PET-MAD-S 1.6+D3(BJ) (machine-learned potential) run on GeF4 (germanium tetrafluoride) (C2/c) finished: mean atomic volume = 13.8 A^3/atom; vs measured: GeF4 (I-43m): volume 16.50 Å³/atom (diffraction)
MS2 run on Sc2InS (R-3m) finished: near-Fermi-level density of states (DOS, window half-width ≈ 0.2 eV) = 0.485 states/eV per atom, average v_F = 4.092 10⁵ m/s